Simulation summary

Task: estimate the GGA-PBE result for MnBe<sub>2</sub> (space group P6<sub>3</sub>/mmc, no. 194).
Answer: V/N 8.5 Å^3/atom

Task: estimate the GGA-PBE result for lutetium arsenate (space group Cmcm, no. 63).
Answer: calculated smallest direct gap 3.48 eV

Task: estimate the r²SCAN result for Na<sub>2</sub>HgI<sub>4</sub> (space group P-42m, no. 111).
Answer: formation enthalpy -1.08 eV/atom

Q: What does r²SCAN+rVV10 give for ditellurium bromide (space group C2/m, no. 12)?
A: The magnetic moment is 0.00 μ_B/atom.

Q: What does r²SCAN give for LiRuO2 (space group Pnnm)?
A: The V/N is 8.7 Å^3/atom.

Task: estimate the r²SCAN result for ZnWO4 (space group P2/c).
Answer: r2SCAN electronic dielectric constant 4.80

Task: estimate the r²SCAN+rVV10 result for K<sub>2</sub>PtIr<sub>2</sub>Te<sub>6</sub> (space group R-3, no. 148) (no spin).
Answer: ρ 7.15 g/cm³ and cohesive energy 4.05 eV/atom

Q: What does r²SCAN+rVV10 give for BiTiO<sub>3</sub>Cl (space group C2/m, no. 12)?
A: The formation enthalpy is -2.40 eV/atom.

Task: estimate the PET-OMAD-S (machine-learned potential) result for TaTiAl<sub>6</sub> (space group Cmmm, no. 65).
Answer: aggregate shear-wave velocity V<sub>S</sub> 4.112 km/s and θ<sub>D</sub> from the mean sound velocity 540.7 K

Q: What does r²SCAN give for AgAlSiS<sub>4</sub> (space group Pc, no. 7)?
A: The magnetic moment is 0.00 μ_B/atom.

Q: What does r²SCAN give for NaLi<sub>4</sub> (space group R-3m, no. 166)?
A: The V/N is 24.3 Å^3/atom.

Task: estimate the r²SCAN result for ZrNi2Be3 (space group P6/mmm).
Answer: ρ 5.75 g/cm³, cohesive energy 4.75 eV/atom and DOS at E<sub>F</sub> 0.759 per eV per atom

Q: What does r²SCAN give for LuTc<sub>2</sub> Laves phase?
A: The ρ is 11.65 g/cm³, the cohesive energy is 5.90 eV/atom and the DOS at E<sub>F</sub> is 1.08 per eV per atom.

Q: What does GGA-PBE give for Na<sub>2</sub>Cu<sub>2</sub>TiSe<sub>4</sub> (space group Cm, no. 8)?
A: The V/N is 23.6 Å^3/atom.

Task: estimate the rev-vdW-DF2 result for a two-dimensional crystal of cadmium chloride (space group R-3m, no. 166) (3 layers).
Answer: cleavage energy E<sub>cl</sub> 0.20 J/m^2

Task: estimate the GGA-PBE result for CeAsS (space group P4/nmm).
Answer: ρ 6.22 g/cm³, decomposition energy ΔE<sub>d</sub> (compound minus competing phases) -106 meV atom⁻¹, cohesive energy 5.04 eV/atom and DOS at E<sub>F</sub> 2.26 per eV per atom

Q: What does r²SCAN give for Th2BiSb (space group P4/mmm)?
A: The electrical resistivity of a square nanowire 8 nm wide at 300 K (r2SCAN) is 38.2 μΩ cm.

Q: What does linear response in PBEsol give for Sc<sub>2</sub>ReTc<sub>3</sub> (space group P6<sub>3</sub>/mmc, no. 194)?
A: The electron-phonon interaction constant λ is 1.09.

Q: What does GGA-PBE give for SiGe (space group P-6m2, no. 187)?
A: The V/N is 22.1 Å^3/atom.

Q: What does r²SCAN give for BaPd2P2 (space group P4/mmm)?
A: The ρ is 6.53 g/cm³, the decomposition energy ΔE<sub>d</sub> (compound minus competing phases) is -6 meV atom⁻¹, the cohesive energy is 4.31 eV/atom and the DOS at E<sub>F</sub> is 0.20 per eV per atom.

Q: What does r²SCAN give for GdIr<sub>6</sub>B<sub>3</sub> (space group Pm, no. 6)?
A: The ρ is 16.57 g/cm³, the decomposition energy ΔE<sub>d</sub> (compound minus competing phases) is 145 meV atom⁻¹, the cohesive energy is 6.89 eV/atom and the DOS at E<sub>F</sub> is 0.44 per eV per atom.

Task: estimate the GGA-PBEsol result for TiRu2Ga (space group P4/mmm) (on the lattice of TiRu2Al).
Answer: room-temperature resistivity 13.2 μΩ cm

Q: What does GGA-PBEsol give for SrCaIr<sub>3</sub>O<sub>8</sub> (space group R3m, no. 160)?
A: The enthalpy of mixing ΔH<sub>mix</sub> from the R-3m end members Ca<sub>2</sub>Ir<sub>3</sub>O<sub>8</sub> and Sr<sub>2</sub>Ir<sub>3</sub>O<sub>8</sub> is 3.471 meV atom⁻¹.

Measurements on NbSi2 (P6422) find a bulk modulus of 191.5 GPa (single crystal, resonant ultrasound spectroscopy).
Task: estimate the GGA-PBEsol result for C40 niobium disilicide (space group P6<sub>4</sub>22, no. 181).
Answer: bulk modulus 188 GPa

Q: What does r²SCAN give for RbSnF<sub>3</sub> (space group P2<sub>1</sub>/m, no. 11)?
A: The ρ is 3.99 g/cm³, the decomposition energy ΔE<sub>d</sub> (compound minus competing phases) is 2 meV atom⁻¹ and the cohesive energy is 4.03 eV/atom.

Q: What does GGA-PBEsol give for dizirconium silicide (space group I4/mcm, no. 140)?
A: The ρλ figure of merit for c-axis transport is 12.09 10⁻¹⁶ Ω m².

Task: estimate the PBEsol result for Si: silicon with 1 C and 2 Si added, structure a23cdc.
Answer: total energy change from the initial state 0.41 eV

Task: estimate the HSE result for ThTiO4 (space group I41/a).
Answer: calculated band-gap energy 5.45 eV

Task: estimate the PW91 result for CaC2-I (space group I4/mmm) (+3% uniaxial strain along [110], other dimensions held).
Answer: calculated direct gap E<sub>g</sub>,dir 2.428 eV

Q: What does GGA-PBE give for ScVCrB6 (space group Pmma)?
A: The ρ is 4.58 g/cm³, the decomposition energy ΔE<sub>d</sub> (compound minus competing phases) is 13 meV atom⁻¹, the cohesive energy is 6.39 eV/atom and the DOS at E<sub>F</sub> is 0.32 per eV per atom.

Task: estimate the r²SCAN+D4 result for Li2BiO2(OH) (space group P21/m).
Answer: ρ 5.54 g/cm³ and decomposition energy ΔE<sub>d</sub> (compound minus competing phases) 24 meV atom⁻¹

Task: estimate the GGA-PBEsol result for AlBAs2 (space group P-4m2) (+0.5% uniaxial strain along [100]).
Answer: longitudinal sound velocity v<sub>l</sub> (polycrystalline) 6.413 km/s, aggregate shear-wave velocity V<sub>S</sub> 3.786 km/s and θ<sub>D</sub> from the mean sound velocity 475.8 K